V4NiPt5 (space group P4/mmm); r²SCAN; saturation magnetization: 0.065 T; DOS spin polarization at EF: -8 %
As2 Ge1 Zn1 (space group I-42d, no. 122); HSE06; calculated SOC-corrected band gap: 1.05 eV; vs observed: band gap 1.15 eV
Fr3CrF6 (francium chromium fluoride) (space group Fm-3m, no. 225); r²SCAN+U shifted to the HSE06 gap; direct optical absorption onset E_onset at 10 μm⁻¹: 8.00 eV; linear absorption coefficient (direct transitions, 589 nm): 0.00 per μm; ideal solar cell efficiency η (thickness L = 0.5 μm, direct absorption): 0.0 %
Sr2NiRuO6 (space group Fm-3m); r²SCAN+U; unscreened Drude plasma frequency ħω_p: 1.77 eV; lowest bulk plasmon energy: 0.71 eV; width of the transparent region above the plasmon frequency: 0.66 eV; solar absorptance αs (opaque): 73 %; visible light transmittance of a 10 nm film: 43 %; avg. Im ε_inter for λ from 800 to 2500 nm: 0.83
AgInTe2 (silver indium telluride) (space group Pna21, no. 33), p-type carriers; r²SCAN + SOC (remark: The undoped crystal's own electrons and holes change the coefficient by 10 μV/K or more up to 10¹⁸ per cm³ at 600 K and up to 10¹⁹ at 900 K, and the second set's often at heavier doping and lower temperature too. Those values, of which some even have their sign reversed, hang on the gap, and on giving electrons and holes the same relaxation time. r2SCAN usually makes a gap too narrow. HSE06 gives these bands a gap of 0.85 eV); S (600 K, doping 1e+18 cm⁻³): 503 μV K⁻¹; S (600 K, doping 1e+19 cm⁻³): 354 μV K⁻¹; S (600 K, doping 1e+20 cm⁻³): 178 μV K⁻¹; S (600 K, doping 1e+21 cm⁻³): 49 μV K⁻¹
half-Heusler TaCoSn, As on the Sn site (AsSn); r²SCAN with HSE06 band edges (remark: further charges may be stable); (1+/0) level relative to the valence band maximum: 1.51 eV; (1+/0) level's depth below the conduction band minimum: 0.02 eV
intermetallic Y3Rh2Al9 (space group Immm, no. 71); r²SCAN; volume-normalised absorption cross-section of a small spherical particle in water over 400–700 nm: 14 μm²/μm³; volume-normalised absorption cross-section of a small spherical particle in water over 700–1350 nm: 3.9 μm²/μm³
LaBiV2O8 (lanthanum bismuth vanadium oxide) (space group I-4m2, no. 119); r²SCAN; maximum TSM electromechanical coupling k²: 5.9 %; maximum e31,f: 1.62 C/m2; maximum thin-film energy harvesting figure of merit: 5.4 GPa
Th2Al2Se (space group R-3m); r²SCAN+rVV10; unscreened Drude plasma frequency ħω_p: 3.57 eV; minimum Drude plasma frequency over polarization directions: 2.99 eV; lowest bulk plasmon energy: 14.16 eV; quasi-static Q_LSPR (−ε1/ε2) at 633 nm: 0.17; solar absorptance αs (opaque): 45 %; visible light transmittance of a 10 nm film: 34 %
intermetallic Zn3Al (space group C2/m, no. 12), ε_biax = -2% in the (010) plane; r²SCAN (remark: without LO-TO splitting); highest phonon wavenumber at q = 0 (without LO–TO splitting): 312 cm-1
C17H19NO2 (space group P21); r²SCAN + SOC; valence-band spin-splitting energy: 0.00 meV; conduction-band spin splitting: 0.00 meV
SrCrO4 (space group P21/c), holes; r²SCAN + SOC (remark: The holes are so heavy that they may hop rather than move in bands, which the calculation assumes); S (300 K, doping 1e+18 cm⁻³): 719 μV K⁻¹; S (300 K, doping 1e+19 cm⁻³): 521 μV K⁻¹; S (300 K, doping 1e+20 cm⁻³): 326 μV K⁻¹; S (300 K, doping 1e+21 cm⁻³): 150 μV K⁻¹
Zr2Cr4Ge3C3 (space group C2/c); r²SCAN; zirconium 4d occupation number per atom: 3.0; chromium 3d occupation number per atom: 5.0; centre of gravity of the occupied Cr 3d states with respect to the Fermi energy: -2.77 eV; germanium 4s occupation number per atom: 1.4; centre of gravity of the occupied Ge 4s states with respect to the Fermi energy: -9.29 eV; germanium 4p occupation number per atom: 2.9
C12H14CdCl2N2 (space group P21/c, no. 14); r²SCAN+rVV10; formation energy relative to the convex hull: 148 meV atom⁻¹; E_coh: 4.67 eV atom⁻¹; crystal density: 1.95 g/cm³
α-TeI; r²SCAN+rVV10; electron effective mass along a direction 6° from [001]: 0.24 m0; me* at 8° from b: 0.28 m0; conduction-band effective mass 9° off the bc-plane normal: 0.53 m0
LaAlN2 (lanthanum aluminum nitride) (space group P3121, no. 152); a fit to the RPA's screening (on r²SCAN's bands); screening wave vector: 1.36 Å⁻¹
Ag1 Ba1 P1 S4 (space group I-4, no. 82); r²SCAN; n (E ⊥ c): 2.213; index of refraction for c-polarized light: 2.000
Mg2InN (magnesium indium nitride) (space group P63/mmc, no. 194); r²SCAN; width of the energy range where the principal components of Re ε differ in sign: 1.90 eV; avg. Im ε_inter for λ from 800 to 2500 nm: 28
Sb1 Te2 Ti2 (space group P63/mmc, no. 194); r²SCAN+rVV10; formation enthalpy: -0.72 eV atom⁻¹
Mg2 O4 Si1 (space group P-3m1, no. 164), Ta on the Mg site (TaMg) (site 1 of 2), 1 out of 8; PBEsol (remark: doubtful: two programs disagree under PBEsol); maximum site-projected spin moment: 1.463 μB
C14H18O2 (space group P-1, no. 2); HSE06; calculated minimum vertical gap between the valence and conduction bands: 3.95 eV; calculated SOC-corrected band gap: 3.95 eV
vesignieite BaCu3V2O8(OH)2 (space group C2/m, no. 12); r²SCAN shifted to the HSE06 gap; direct optical absorption onset E_onset at 1 μm⁻¹: 3.63 eV; calculated blueshift of the absorption onset from the bandgap: 0.15 eV; direct optical absorption onset E_onset at 10 μm⁻¹: 4.23 eV; linear absorption coefficient (direct transitions, 589 nm): 0.00 per μm; ideal solar cell efficiency η (thickness L = 0.5 μm, direct absorption): 0.5 %
CaRh6P4 (calcium rhodium phosphide) (space group P-6m2, no. 187); r²SCAN; ε2 at 3 eV excluding the intraband (Drude) term: 15; ε2 at 5 eV excluding the intraband (Drude) term: 8.7
K4Sr2SnP4 (space group Cc); r²SCAN+rVV10; Sn-site Vzz: -3.54 ×10²¹ V/m²; EFG asymmetry parameter η at the Sn site: 0.74